Values from experiment

[experimental] KCoP3O9 (P-6c2, Z = 2, 298 K, diffraction): conventional cell volume = 371 Å³
[experimental] BaMnAsF (tetragonal ZrCuSiAs-type, P4/nmm, Z = 2, 4 K, neutron powder diffraction): conventional cell volume = 174 Å³
[experimental] BaP2H12C5Cl2O11 (C2/m, Z = 4, 120 K, diffraction): conventional cell volume = 1520 Å³
[experimental] Fe2Cu3Se6O18 (P21/c, Z = 2, 293 K, diffraction): conventional cell volume = 768 Å³
[experimental] PbO (red, B10 type, P4/nmm, Z = 2): conventional cell volume = 80 Å³
[experimental] Pt2Si (tetragonal, I4/mmm, 6 atoms per cell): conventional cell volume = 91 Å³
[experimental] Re3N (P-6m2, Z = 1): conventional cell volume = 49 Å³
[experimental] K (bcc, Im-3m, 2 atoms per cell, 293 K): conventional cell volume = 152 Å³
[experimental] HgF (I4/mmm, 8 atoms per cell, diffraction): conventional cell volume = 146 Å³
[experimental] Mo2Zr (C15, Fd-3m, 24 atoms per cell): conventional cell volume = 438 Å³
[experimental] NdCo4B4 (NdCo4B4 type, P42/n, 18 atoms per cell): conventional cell volume = 191 Å³
[experimental] CaGa2 (AlB2 type, P6/mmm, Z = 1): conventional cell volume = 69 Å³